Computed values

| formula | space group | case | theory | largest on-site spin moment [μ_B] | measured |
|---|---|---|---|---|---|
| Ba2LuRuO6 | Fm-3m | - | vdW-DF-cx | 1.754 | ordered moment = 2.06 μB (powder, for Ru, neutron diffraction) |
| W2CrTe4Se2 | P3m1 | spins alternating (0001) planes | DFT-HSE06 | 3.155 | - |